Task: estimate the r2SCAN meta-GGA result for Sn2Ga6Mg (space group C2/m).
Answer: main component V_zz of the EFG tensor at Mg 0.59 ×10²¹ V/m², EFG asymmetry parameter η at the Mg site 0.91, magnitude of e²qQ/h at the Mg site 2.84 MHz, highest Mg NQR frequency 0.761 MHz, main component V_zz of the EFG tensor at Sn -5.36 ×10²¹ V/m² and EFG asymmetry parameter η at the Sn site 0.69

Task: estimate the r2SCAN meta-GGA result for InAg4Sc2 (space group R-3m).
Answer: 3d-projected electron count per Sc site in the occupied bands 1.9, band center ε_3d − E_F of occupied Sc states -1.82 eV, 4d-projected electron count per Ag site in the occupied bands 9.8, band center ε_4d − E_F of occupied Ag states -5.07 eV, 5s-projected electron count per In site in the occupied bands 1.3 and band center ε_5s − E_F of occupied In states -6.02 eV

Task: estimate the r2SCAN+SOC result for GaV3C (space group Pm-3m) (on the lattice of Ti3GaC).
Answer: N(E) within ~0.2 eV of E_F 0.725 states/eV per atom, largest on-site spin moment 1.458 μB and maximum absolute m_orb over all atomic sites 0.031 μB

Q: What does r2SCAN meta-GGA give for Ca2NiPt3Ge4 (space group P-4m2)?
A: The main component V_zz of the EFG tensor at Ca is 1.01 ×10²¹ V/m², the EFG asymmetry parameter η at the Ca site is 0.20, the magnitude of e²qQ/h at the Ca site is 0.999 MHz, the highest Ca NQR frequency is 0.213 MHz, the main component V_zz of the EFG tensor at Ni is 0.82 ×10²¹ V/m² and the EFG asymmetry parameter η at the Ni site is 0.00.

Q: What does DFT-LDA give for AlTa (space group P2_1/m) (remark: doubtful: it includes the strain energy of another functional's geometry)?
A: The formation enthalpy is -0.2 eV/atom.
In experiments on AlTa (phase not stated), the formation enthalpy is -19.2 kcal/mol (298 K).

Task: estimate the r2SCAN meta-GGA result for In3Ag2RuMg3 (space group P-62m).
Answer: bulk modulus 78 GPa

Task: estimate the r2SCAN meta-GGA result for Sc2Rh4ZnAl (space group P4/mmm).
Answer: reflectance at 450 nm 43 %, reflectance at 550 nm 46 %, reflectance at 633 nm 61 % and reflectance at 650 nm 60 %

Q: What does r2SCAN meta-GGA give for CuCoTi2 (space group Fm-3m)?
A: The saturation magnetisation μ_0M_s is 0.007 T and the spin polarization at E_F is 50 %.

Q: What does r2SCAN+rVV10 give for Ta2O5-doped TiO2 glass (11.7 mol% Ta2O5) (remark: a learned potential made the glass)?
A: The Cahill-Pohl minimum thermal conductivity at 300 K is 1.1 W m-1 K-1, the glass-limit thermal conductivity from Cahill's formula for T ≫ Θ_D is 1.3 W m-1 K-1, the longitudinal speed of sound is 5.70 km s⁻¹ and the shear sound velocity is 3.00 km s⁻¹.

Q: What does r2SCAN+rVV10 give for ordered Cs1.5Rb0.5ZnCl4 (space group P-3m1)?
A: The electron DOS mass m_de is 0.42 mₑ, the conduction band effective density of states N_c at 300 K is 6.8e+18 cm^-3, the E_CB2 − E_CB1 is 1.23 eV, the effective mass of holes is 8.3 mₑ, the valence-band density-of-states effective mass is 9.7 mₑ and the effective valence band density of states (300 K) is 7.5e+20 cm^-3.

Q: What does DD-RSH-CAM give for Al on Si's site in Mg3Al2Si3O12 (space group Ia-3d) (remark: further charges may be stable)?
A: The (0/-) charge transition level above the VBM is 2.50 eV and the (0/-) charge transition level below the CBM is 6.74 eV.

Q: What does MN12-SX give for Hg2LiMg3 (space group P4/mmm)?
A: The N(E) within ~0.2 eV of E_F is 0.250 states/eV per atom.

Task: estimate the r2SCAN meta-GGA result for CoCaS2O8 (space group C2/m).
Answer: formation enthalpy -1.9 eV/atom

Task: estimate the r2SCAN with spin–orbit coupling result for CuHg2BSe4 (space group I-4) (remark: The undoped crystal's own electrons and holes change the coefficient by 10 μV/K or more up to 10¹⁹ per cm³ at 300 K, up to 10²⁰ at 600 K and up to 10²⁰ at 900 K, and the second set's often at heavier doping and lower temperature too. Those values, of which some even have their sign reversed, hang on the gap, and on giving electrons and holes the same relaxation time. r2SCAN usually makes a gap too narrow).
Answer: undoped electrical conductivity over relaxation time at 300 K 0.38 ×10¹⁸ per Ω m s, undoped electrical conductivity over relaxation time at 600 K 1.2 ×10¹⁸ per Ω m s and undoped electrical conductivity over relaxation time at 900 K 2.7 ×10¹⁸ per Ω m s

Task: estimate the HSE06 with spin–orbit coupling result for n-type conduction in ordered W0.75Mo0.25Se2 (space group P-6m2).
Answer: Seebeck coefficient S at T = 300 K and doping concentration 1e+18 cm⁻³ -535 μV K⁻¹, Seebeck coefficient S at T = 300 K and doping concentration 1e+19 cm⁻³ -342 μV K⁻¹, Seebeck coefficient S at T = 300 K and doping concentration 1e+20 cm⁻³ -171 μV K⁻¹ and Seebeck coefficient S at T = 300 K and doping concentration 1e+21 cm⁻³ -47 μV K⁻¹

Q: What does GGA-PBEsol give for B4P2AsSb (space group P3m1) (remark: without LO-TO splitting)?
A: The highest optical phonon frequency at Γ is 754 1/cm.

Q: What does r2SCAN meta-GGA give for MoYN3 (space group Cmcm)?
A: The electron effective mass m* is 0.91 mₑ.

Q: What does r2SCAN meta-GGA give for Ir2Al5 (space group Cccm)?
A: The avg. Bader vol. (Ir) is 35.5 Å³ and the avg. Bader vol. (Al) is 6.7 Å³.

Q: What does r2SCAN+rVV10 give for ordered Sr0.5Ca0.5HfO3 (101) (space group P4_2mc)?
A: The γ_surf is 1.7 J/m^2.

Task: estimate the r2SCAN+rVV10 result for CoCl2 (space group Fm-3m) (remark: not the ground state).
Answer: mean atomic volume 19 A^3/atom
In the lab, CoCl2 (R-3m) shows a volume of 21.09 Å³/atom (diffraction).

Q: What does HSE06 hybrid DFT give for NbTi2MnO8 (space group Cmmm)?
A: The computed minimum direct band gap is 2.79 eV.

Task: estimate the r2SCAN meta-GGA result for CdBi2PbO6 (space group R3) (at 300 K).
Answer: phonon thermal conductivity (κ_ph) 2.7 W m-1 K-1, k_L (no isotope scattering) 2.7 W m-1 K-1, κ_lat (grain size 100 nm) 2.1 W m-1 K-1, lattice thermal diffusivity 1.2 mm²/s, constant-volume heat capacity 2.33 MJ/(m³ K) and heat-capacity-weighted phonon–phonon linewidth in per cent of frequency 5.1

Q: What does r2SCAN meta-GGA give for Ta4Nb3 (space group R-3m)?
A: The ρλ along the worst axis is 5.07 ×10⁻¹⁶ Ω m².

Task: estimate the r2SCAN+rVV10 with HSE06 band edges result for 4H SiC (0001)A contacted by Ta2GaC (0001) (remark: this method failed a lab check: a barrier's change between two metals on one substrate).
Answer: n-type SBH 1.68 eV and p-type SBH 1.47 eV